Q: What does r²SCAN give for MgHfGa2 in No. 123?
A: The states at Fermi level with spin-orbit coupling is 0.29 per eV per atom.

Q: What does r²SCAN give for Y4CrOS6 in No. 31?
A: The mean Bader basin volume (Y) is 14.0 Å³, the mean Bader basin volume (Cr) is 11.1 Å³, the mean Bader basin volume (O) is 13.4 Å³ and the mean Bader basin volume (S) is 25.4 Å³.

Q: What does r2SCAN with HSE06 band edges give for carbon substituting for nitrogen in Sr5Ti2N6 in No. 15 (8f site at (0.21, 0.1, 0.43))?
A: The emission width at 300 K (electron capture at charge 0) is 0.47 eV.

Q: What does r²SCAN give for La2AuAl6Si4 in No. 166?
A: The permittivity at 633 nm (ε1) is 8.4 and the permittivity at 633 nm (ε2) is 17.

As measured, Ba2IrO4 (I4/mmm) has a band gap of 0.11 eV (film, 295 K, optical absorption edge).
Task: estimate the HSE06 result for Ba2IrO4 in No. 123.
Answer: calculated least direct gap 2.40 eV

Q: What does GW (G0W0 from r2SCAN) give for Be2GeSiP4 in I-4 (start: r²SCAN)?
A: The calculated band gap is 1.82 eV.

Q: What does rMS-RPBEl give for SnLa2PbO6 in No. 146 (remark: doubtful: it includes the strain energy of another functional's geometry)?
A: The formation energy is -2.26 eV per atom.

Q: What does r²SCAN give for Ca5Au4Al in No. 123?
A: The density is 7.033 g/cm³, the mean distance to the nearest neighbour is 3.129 Å, the lattice constant a is 3.641 Å, the lattice constant c is 18.08 Å and the mean distance from the Al site to its 14 nearest neighbours is 3.402 Å.

Q: What does r2SCAN+U give for EuCr(PO4)2 in No. 15?
A: The plasma frequency is 0.55 eV, the rms Fermi velocity is 0.51 ×10⁵ m/s, the resistivity times mean free path is 109 ×10⁻¹⁶ Ω m², the lowest plasma frequency is 0.23 eV, the highest plasma frequency is 0.69 eV and the resistivity times mean free path along best axis is 75.8 ×10⁻¹⁶ Ω m².

Task: estimate the r²SCAN result for NiRh3 in No. 123.
Answer: interband ε2 (0.5 eV) 233, interband ε2 (0.75 eV) 123, interband ε2 (1 eV) 75, interband ε2 (1.25 eV) 56, interband ε2 (1.5 eV) 44 and interband ε2 (2 eV) 29

Q: What does HSE06 give for ScRuIrSi in F-43m?
A: The calculated least direct gap is 0.38 eV, the calculated band gap with spin-orbit coupling is 0.16 eV and the calculated least direct gap with spin-orbit coupling is 0.20 eV.

Q: What does r²SCAN give for Nb4Mo in No. 87 (under biaxial strain of +0.5% in the (001) plane)?
A: The lowest optical phonon at the zone centre (negative if imaginary) is 161.8 cm⁻¹.